DFT results

## cubic Mg1 Rh2 Sn1 in #225, 119Sn Mössbauer parameters
r2SCAN results
isomer shift against CaSnO3 or SnO2 (Sn): 1.23 mm/s
quadrupole splitting (Sn): 0.00 mm/s

## Zr2CoNi in P21/m, (100) surface, 9.8 Å film
HSE12 results
density of states within about 0.2 eV of the Fermi level: 0.580 states/eV per atom

## MgSiAs2 in I-42d
HSE06 results
calculated band gap with spin-orbit coupling: 1.76 eV
experimental value: band gap 1.83 eV

## trigonal Cs2 O8 P2 Zr1 in #164
r²SCAN shifted to the HSE06 gap results
onset of direct absorption at 1 per μm: 6.17 eV
calculated onset above band gap: 0.18 eV
onset of direct absorption at 10 per μm: 6.36 eV
direct absorption at 589 nm: 0.00 per μm
efficiency of an ideal solar cell 0.5 μm thick by direct absorption: 0.0 %

## tetragonal Fe1 Rh2 V1 in #139
r2SCAN results
field gradient Vzz (V): 1.30 ×10²¹ V/m²
field gradient's asymmetry (V): 0.00
quadrupole coupling size (V): 1.63 MHz
highest NQR line (V): 0.350 MHz
field gradient Vzz (Fe): 1.55 ×10²¹ V/m²
field gradient's asymmetry (Fe): 0.00

## amorphous Zr71Ta29 oxide
r2SCAN results
remark: a learned potential made the glass
static dielectric constant: 20.619

## tetragonal Pd2 Ti1 in #139, -3% uniaxial strain along [001], other dimensions held
MEAM (force field) results
lowest optical phonon at the zone centre (negative if imaginary): 180.0 cm⁻¹

## film of Pd3Tc on SiO2
r²SCAN with HSE06 band edges results
remark: a learned potential made the glass; doubtful
hole barrier: 4.69 eV

## Y4CuGa3 in P4/mmm
r2SCAN results
field gradient Vzz (Y): 0.27 ×10²¹ V/m²
field gradient's asymmetry (Y): 0.97
field gradient Vzz (Cu): -0.11 ×10²¹ V/m²
field gradient's asymmetry (Cu): 0.00
quadrupole coupling size (Cu): 0.605 MHz
highest NQR line (Cu): 0.302 MHz

## tetragonal Ag1 Pt2 Sc2 in #127
r2SCAN results
width of hyperbolic range: 0.00 eV
mean interband ε2 from 800 to 2500 nm: 39

## triclinic Cu9 Li6 O32 P8 in #2
r²SCAN+U results
shear modulus: 40 GPa
Young's modulus: 101 GPa

## Zr2P in P4/nmm
HSE06 results
density of states within about 0.4 eV of the Fermi level: 0.441 states/eV per atom
highest zone-centre vibration of the computed cell: 338.4 cm⁻¹

## tetragonal Al1 N5 Ti3 in #141
r2SCAN results
density: 4.34 g/cm³
energy above competing phases: 138 meV/atom
cohesive energy: 6.17 eV/atom
states at Fermi level: 0.13 per eV per atom

## monoclinic I2 Na1 in #15
r²SCAN+rVV10 results
quadrupole coupling size (I): 1095 MHz
highest NQR line (I): 328 MHz

## orthorhombic C3H7NO2Se in #19
HSE12s results
mean electron mass: 3.74 electron masses

## tetragonal Fe1 O1 Pd1 Te1 (1 0 1) surface in #129, 10.5 Å film
HSE06 results
calculated band gap: 0.0 eV